First-principles data

Within HSE06, ordered Ba0.5Sr0.5La2ZnO5 (I422) is found to have a calculated minimum vertical band gap of 4.986 eV.
Within HSE06+D3(BJ), C28H20N2O2S2 (P2_1/c) (at a pressure of 2 GPa) is found to have a calculated minimum vertical band gap of 1.874 eV.
Within HLE16, Sr2Hf3S8 (C2/m) (at 2 GPa) is found to have a calculated minimum vertical band gap of 2.070 eV.
Within SCAN, CaGeSe2O8 (R-3m) (with the lattice vectors of CaGeS2O8) is found to have a calculated minimum vertical band gap of 3.226 eV.
Within LDA, ScY2AlO6 (C2/m) is found to have a calculated minimum vertical band gap of 4.278 eV.
orthorhombic CaZrO3 (Pnma) was studied in HSE06, where its calculated minimum vertical band gap equals 5.588 eV and its median photon energy hν for optical transitions equals 9.960 eV.
Ag2GeS3 (Cmc2_1) was studied in HSE06, where its calculated minimum vertical band gap equals 1.861 eV. As measured, it has a smallest direct gap of 2.13 eV (powder, UV-vis diffuse reflectance).
Within mTASK, SnZr2S2Se4 (C2) is found to have a calculated minimum vertical band gap of 1.269 eV.
Within PBEsol, Ga2AlAs3 (C2) is found to have a calculated minimum vertical band gap of 0.837 eV.
PbH3Br (Cmc2_1) (at a pressure of 2.5 GPa) was studied in LDA, where its calculated minimum vertical band gap equals 2.436 eV.
Within rev-vdW-DF2, BaSr3H4As4 (Imm2) is found to have a calculated minimum vertical band gap of 1.062 eV.